When RbAg2PO4 (space group I-42m) is calculated with hybrid DFT (HSE06), the theoretical lowest direct bandgap is 3.63 eV, the mass per unit volume is 5.36 g/cm³ and the decomposition energy ΔEd (compound minus competing phases) is -18 meV per atom. We ran r2SCANh on Li4Ti3O8 (space group C2/m) and found that its theoretical lowest direct bandgap is 3.62 eV, its mass per unit volume is 3.51 g/cm³ and its decomposition energy ΔEd (compound minus competing phases) is 68 meV per atom. We ran hybrid DFT (HSE06) on monoclinic Sb₂O₃ (space group C2/m, #12) and found that its theoretical lowest direct bandgap is 3.92 eV. In the lab, Sb2O3 (Pccn) shows a band gap of 3.32 eV (powder, UV-Vis diffuse reflectance). We ran hybrid DFT (HSE06) on orthorhombic PbAl₂O₄ (space group Ama2, #40) and found that its theoretical lowest direct bandgap is 5.03 eV. We ran hybrid DFT (HSE06) on tetragonal KTlSe₂ (space group I-4m2, #119) and found that its theoretical lowest direct bandgap is 1.20 eV. When tetragonal Ba₄AsF₁₁ (space group I4, #79) is calculated with hybrid DFT (HSE06), the theoretical lowest direct bandgap is 6.36 eV, the mass per unit volume is 4.97 g/cm³ and the decomposition energy ΔEd (compound minus competing phases) is 66 meV per atom. We ran r2SCAN+rVV10 on tetragonal InAlF₄ (space group P-42₁m, #113) and found that its theoretical lowest direct bandgap is 3.38 eV. When iridarsenite (IrAs₂) is calculated with hybrid DFT (HSE06), the theoretical lowest direct bandgap is 1.61 eV.